DFT results

* Zr2Pd2Al (P4/mbm): r2SCAN shortest Zr–Pd bond length 2.67 Å, shortest Pd–Al bond length 2.88 Å
* cesium copper titanium sulfide (CsCu₃TiS₄) (P2₁/m): r2SCAN Vzz(Cs) 2.07 ×10²¹ V/m², (Vxx − Vyy)/Vzz at the Cs site 0.50, magnitude of CQ(Cs) 0.171 MHz, highest-frequency Cs NQR line 0.036 MHz, Vzz(Ti) -1.75 ×10²¹ V/m², (Vxx − Vyy)/Vzz at the Ti site 0.17
* Ca5Sn2As6 (Pbam), C on As's site, site 4g at 0.13 0.8 0: r²SCAN+rVV10 with HSE06 band edges ε(0/-) − Ev 0.01 eV, Ec − ε(0/-) 0.79 eV
* Ba2HfMoO6 (I4/mmm): r²SCAN+U E_hull 7 meV atom⁻¹, theoretical density 7.59 g/cm3, formation energy with SOC -3.183 eV atom⁻¹
* Ge₁₈Ti₁₃.₃Hf₂O₆₆.₇ glass: r²SCAN with HSE06's shift (remark: a learned potential made the glass) calculated Tauc band gap 4.618 eV, RI at 633 nm 1.920
* intermetallic LaZn₅Ga₇ (Imm2): r2SCAN La 5d PDOS at EF (states/eV/La atom) 0.44, La 4f PDOS at EF (states/eV/La atom) 0.20, Zn 3d PDOS at EF (states/eV/Zn atom) 0.012, Ga 4s PDOS at EF (states/eV/Ga atom) 0.11, Ga 4p PDOS at EF (states/eV/Ga atom) 0.25
* intermetallic Sc₅Ru₄In (P4/mmm): r2SCAN 450 nm reflectance 42 %, 550 nm reflectance 48 %, 633 nm reflectance 44 %, 650 nm reflectance 43 %
* YPd4Cu6Au2 (Immm), (013) surface: r2SCAN surface energy σ 1.51 J/m^2
* columbite-type ZnV₂O₆, chlorine on the oxygen site, Wyckoff 8d, x = 0.08, y = 0.12, z = 0.6: r²SCAN with HSE06 band edges ε(+/0) − Ev 2.42 eV, Ec − ε(+/0) 1.09 eV
* cadmium indium bromide (CdInBr₃) (Pnma): HSE06@PBE calculated min. direct gap 2.990 eV
* Bi₃PSe₃ (P2₁/m): r²SCAN+rVV10 mh* (∥ b) 0.22 m0, mh* (3° from a) 0.39 m0, mh* (3° from c*) 0.74 m0
* La2Co2Zn3 (C2/m): r2SCAN worst-axis ρ0λ 39.0 ×10⁻¹⁶ Ω m²
* tantalum selenide (Ta₂Se) (P4/nmm), for T = 600 K: r²SCAN+rVV10 (remark: metallic, and in good metals electrons carry most of the heat; by r2SCAN, their part is 5.2 W/(m K) at 300 K; the lattice part leaves out scattering by electrons, so may be too high) lattice thermal conductivity κL 5.6 W/(m K), κ_lat without phonon-isotope scattering 5.6 W/(m K), lattice thermal conductivity at a grain size of 100 nm 4.4 W/(m K), lattice thermal diffusivity αL 2.6 mm²/s, volumetric specific heat at constant volume 2.17 MJ/(m³ K), anharmonic linewidth/frequency (heat-capacity-weighted, %) 1.4
* intermetallic Ba₂MgRh₂ (Immm): r2SCAN unscreened Drude ħω_p 3.58 eV, unscreened plasma energy (minimum over polarisation directions) 3.27 eV, lowest plasmon excitation energy 6.75 eV, total solar absorptance of an opaque surface 49 %, luminous transmittance T_lum for a 10 nm thin film 31 %, width of the hyperbolic region 0.00 eV
* Au2Si (Cmcm): HSE06 formation energy 0.07 eV atom⁻¹
* AgHfO(PO₄) (C2/c): r2SCAN formation energy -2.54 eV atom⁻¹
* SrSe(100)/cubic ZrO₂(111), lattice match 2: r²SCAN+rVV10 with HSE06 band edges valence band discontinuity ΔEv (positive if higher in SrSe) 2.30 eV, conduction band discontinuity ΔEc (positive if higher in SrSe) 0.244 eV
* Pt6InGe (P4/mmm): r2SCAN bulk modulus 225 GPa
* 4H-ZnSe, electron transport: HSE06 + SOC thermoelectric power at 300 K and a carrier density of 1e+18 cm⁻³ -241 μV K⁻¹, thermoelectric power at 300 K and a carrier density of 1e+19 cm⁻³ -86 μV K⁻¹, thermoelectric power at 300 K and a carrier density of 1e+20 cm⁻³ -22 μV K⁻¹
* cubic CeO₂, +1% (111) biaxial strain: PBEsol cell volume per atom 13.2 Å³/atom; vs experiment: unstrained CeO2 (Fm-3m): volume 13.20 Å³/atom (diffraction)
* (011)-oriented intermetallic ZrWMo surface (Imma), Zr termination above W: r2SCAN work function Φ 3.45 eV
* ThS₂(100)/InGaSb₂(100) [zincblende (110)]: r²SCAN+rVV10 work of separation 0.41 J/m^2, shortest interatomic distance across the interface 2.38 Å
* intermetallic TiCuZnAl (Pmmm): PBEsol cell volume per atom 14.0 Å³/atom
* chalcopyrite MgSiAs2 (I-42d), As 3d5/2 core level: HSE06 binding energy relative to the valence band maximum 39.68 eV